Simulation summary

## LuN (Fm-3m, cubic), structure from r2SCAN relaxation
HISS results
computed energy band gap: 1.3 eV
experimental value: band gap = 1.55 eV (rock-salt)

## Cs3PS3 (R3m, rhombohedral)
GW (G0W0 from LDA) results
computed energy band gap: 3.8 eV

## C11H11ClN2O4 (P21)
r2SCAN+rVV10 results
computed energy band gap: 3.8 eV

## CS14 (R-3m, rhombohedral), pressurized to 1.5 GPa
HSE06+D3 results
computed energy band gap: 3.5 eV

## CdIn2SiN4 (I-42m, tetragonal)
DD-r2SCANH with spin-orbit coupling results
computed energy band gap: 1.8 eV

## SrSnS2 (Amm2, orthorhombic)
DFT-HSE06 results
computed energy band gap: 0.5 eV

## TaNb2MoC4 (P1, triclinic), Cm ordering
DFT-HSE06 results
computed energy band gap: 0.0 eV

## CsCuAs(010) surface (C2/m, monoclinic), d_slab = 6.2 Å
N12 results
remark: doubtful: the gap is so narrow that the bands may be crossed or inverted
computed energy band gap: 0.1 eV

## BiFeO3 (R-3c)
DFT-HSE06 results
computed energy band gap: 2.7 eV

## NbS2Cl2 (C2/m, monoclinic)
DFT-PBEsol results
computed energy band gap: 1.4 eV
experimental value: band gap = 1.89 eV (single crystal, 298 K, indirect, optical absorption)

## SrGa2Ge2O8 (P2_1/c, monoclinic)
DFT-HSE06 results
computed energy band gap: 5.2 eV

## CoC8O4F4·4H2O (P-1, triclinic)
r2SCAN+U+rVV10 results
computed energy band gap: 3.2 eV

## Cu2BiSbS2F4 (Amm2)
DFT-HSE06 results
computed energy band gap: 3.0 eV

## Na4Tb3ScS8 (R-3m)
DFT-HSE06 results
remark: 4f levels left out
computed energy band gap: 3.0 eV

## RbCl2F (P4/mmm)
DFT-PBEsol results
computed energy band gap: 2.3 eV

## Mo2Ti3Mn (R-3m)
DFT-r2SCAN results
computed energy band gap: 0.0 eV

## SbF3 (R-3, rhombohedral)
DFT-HSE06 results
computed energy band gap: 5.9 eV
experimental value: SbF3 (Ama2): optical gap = 4.3 eV (UV-vis-NIR absorption edge)

## Gd3CdAlS7 (P6_3, hexagonal)
DFT-HSE06 results
computed energy band gap: 3.3 eV

## CuS2C2O6F6 (P-1), -1% uniaxial strain along [010]
HSE06+D3(BJ) results
computed energy band gap: 3.8 eV

## chalcopyrite BeSiAs2 (I-42d, tetragonal)
DFT-r2SCAN results
computed energy band gap: 1.3 eV

## LuTa3O9 (P2_1/m, monoclinic)
DFT-HSE06 results
computed energy band gap: 5.0 eV

## AgMg2ZnGaTe5 (C222_1, orthorhombic)
DFT-HSE06 results
computed energy band gap: 2.1 eV

## ferroelectric RbH2PO4 (Fdd2, orthorhombic)
DFT-HSE06 results
computed energy band gap: 7.2 eV

## Y3IrSi2 (Pnma, orthorhombic)
DFT-HSE06 results
computed energy band gap: 0.0 eV